When OsLiF₆ in R3̄ is calculated with hybrid DFT (HSE06), the computed least direct gap is 3.67 eV.

When U₂ScK₃O₉ in P3̄m1 is calculated with hybrid DFT (HSE06), the computed least direct gap is 3.72 eV, the computed band gap with spin-orbit coupling is 3.29 eV and the computed least direct gap with spin-orbit coupling is 3.36 eV.

We ran hybrid DFT (HSE06) on LuSbI₆ in C2 and found that its computed least direct gap is 3.12 eV, its computed band gap with spin-orbit coupling is 2.72 eV and its computed least direct gap with spin-orbit coupling is 2.80 eV.

We ran hybrid DFT (HSE06) on SiTe in Cmc21 and found that its computed least direct gap is 1.08 eV, its computed band gap with spin-orbit coupling is 0.92 eV and its computed least direct gap with spin-orbit coupling is 1.08 eV. As measured, SiTe (amorphous) has an optical gap of 1.24 eV (mobility edge to mobility edge transition, pump-probe reflectivity).

When MgB7 in Imma is calculated with hybrid DFT (HSE06), the computed least direct gap is 2.47 eV and the computed band gap with spin-orbit coupling is 2.16 eV. When it is measured, the band gap is 1.9 eV (single crystal, UV-vis spectroscopy).

When Bi₃NaO₄At₂ in Amm2 is calculated with hybrid DFT (HSE06), the computed least direct gap is 2.33 eV, the computed band gap with spin-orbit coupling is 0.95 eV and the computed least direct gap with spin-orbit coupling is 1.01 eV.

When Sr2NiReO6 in I4/m is calculated with hybrid DFT (HSE06), the computed least direct gap is 0.84 eV.

We ran hybrid DFT (HSE06) on RhCo₂S₄ in Imma and found that its computed least direct gap is 1.51 eV.

We ran hybrid DFT (HSE06) on Pa₂BiPmO₈ in Pmmm (remark: 4f levels left out) and found that its computed least direct gap is 3.30 eV, its computed band gap with spin-orbit coupling is 2.99 eV and its computed least direct gap with spin-orbit coupling is 3.15 eV.

When delta-BiBO is calculated with hybrid DFT (HSE06), the computed least direct gap is 5.46 eV.

We ran r²SCAN+rVV10 on BN₂S₂OF₇ in P2₁/m and found that its computed least direct gap is 6.23 eV.

When AgBi₆O₂₀P₄ in P1̄ is calculated with hybrid DFT (HSE06), the computed least direct gap is 1.93 eV.

When NaRbSO₄ in P31c is calculated with hybrid DFT (HSE06), the computed least direct gap is 6.50 eV and the computed band gap with spin-orbit coupling is 6.50 eV.

When AuBa₂P in Fm3̄m is calculated with r²SCANh, the computed least direct gap is 1.50 eV, the density is 6.82 g/cm³ and the energy above competing phases is 44 meV/atom.

When HfIn₂GeTe₆ in P3 is calculated with r²SCAN+rVV10, the computed least direct gap is 0.25 eV.

We ran hybrid DFT (HSE06) on InAsTe₃ in Cmc2₁ and found that its computed least direct gap is 0.89 eV.

When Y2Sn3S6 in C2/m is calculated with HSE06+D3, the computed least direct gap is 1.96 eV, the computed band gap with spin-orbit coupling is 1.77 eV, the density is 4.48 g/cm³ and the energy above competing phases is 110 meV/atom.

We ran r²SCANh on 1T-NiLi₂O₂ and found that its computed least direct gap is 4.75 eV, its density is 4.23 g/cm³ and its energy above competing phases is 2 meV/atom.

When ZrNa₂Te₃ in C2/m is calculated with hybrid DFT (HSE06), the computed least direct gap is 1.55 eV and the computed band gap with spin-orbit coupling is 1.06 eV.

When NpCl₃ (neptunium(III) chloride) in Cmcm is calculated with hybrid DFT (HSE06), the computed least direct gap is 3.44 eV.

We ran hybrid DFT (HSE06) on ScZnCsS₃ in Cmcm and found that its computed least direct gap is 3.25 eV.

When Li3Tl3CrBr8 in C2/m is calculated with r²SCAN+U+rVV10, the computed least direct gap is 1.29 eV and the computed band gap with spin-orbit coupling is 1.18 eV.

We ran hybrid DFT (HSE06) on Y₂CaPo₄ in C2/m and found that its computed least direct gap is 1.59 eV.

When InYbBr₃ in Cmcm is calculated with hybrid DFT (HSE06), the computed least direct gap is 2.36 eV, the computed band gap with spin-orbit coupling is 1.72 eV and the computed least direct gap with spin-orbit coupling is 1.72 eV.

When ScGdS₃ in Pnma (on the r2SCAN structure) is calculated with HLE17, the computed least direct gap is 0.48 eV. Experiment gives ScGdS3 (Pnma) a band gap of 2.1 eV (optical band gap).

We ran hybrid DFT (HSE06) on Ag2RuO4 in C2/m and found that its computed least direct gap is 0.83 eV, its computed band gap with spin-orbit coupling is 0.42 eV and its computed least direct gap with spin-orbit coupling is 0.84 eV.

When beta-silylpotassium in Pnma is calculated with hybrid DFT (HSE06), the computed least direct gap is 3.24 eV.

When Ga₃KI₈ in C2/m is calculated with r²SCAN+rVV10, the computed least direct gap is 2.30 eV and the computed band gap with spin-orbit coupling is 2.06 eV.

We ran hybrid DFT (HSE06) on VTaSe₃ in C2/m and found that its computed least direct gap is 0.67 eV.

We ran hybrid DFT (HSE06) on KV3O6(SeO3)2 in P63 and found that its computed least direct gap is 4.15 eV and its computed band gap with spin-orbit coupling is 4.08 eV.

We ran hybrid DFT (HSE06) on wurtzite CdTe in P63mc and found that its computed least direct gap is 1.55 eV. In experiments on CdTe (P63mc), the band gap is 1.47 eV (film, UV-Vis absorption).

When HgCuLi₂Cl₆ in P1 is calculated with hybrid DFT (HSE06), the computed least direct gap is 2.79 eV and the computed band gap with spin-orbit coupling is 2.72 eV.